Computed values

At the r2SCAN meta-GGA level, Ti5Ga3 (space group P63/mcm) shows a computed bandgap of 0.00 eV.
According to HSE06 hybrid DFT, Bi1 Cu2 Mn1 Se4 (space group I$\bar{4}$2m) has a computed bandgap of 0.00 eV.
At the HSE06 hybrid DFT level, Ag1 B2 Ba2 O6 (space group C2/m) shows a computed bandgap of 1.97 eV.
According to HSE06 hybrid DFT, copper indium telluride (space group I$\bar{4}$2d) has a computed bandgap of 0.98 eV. Experiment gives it a band gap of 1.0 eV.
At the r2SCAN-L level, iridium(IV) sulfide (space group Pnma) shows a computed bandgap of 0.49 eV. In experiments on IrS2 (Pnma), the optical gap is 0.9 eV (300 K, direct).
According to r2SCAN+U+rVV10, AgCrF6 (space group P-1) has a computed bandgap of 0.69 eV.
At the HSE06 hybrid DFT level, delafossite silver aluminum oxide (space group R$\bar{3}$m) (+2.4% isotropic strain within the (10$\bar{1}$0) plane) shows a computed bandgap of 2.54 eV. Measurements on unstrained AgAlO2 (3-layer polytype, R-3m) find a band gap of 3.2 eV (powder, diffuse reflectance).
At the HSE06 hybrid DFT level, Be1 Cd6 S7 (space group R3m) shows a computed bandgap of 2.28 eV.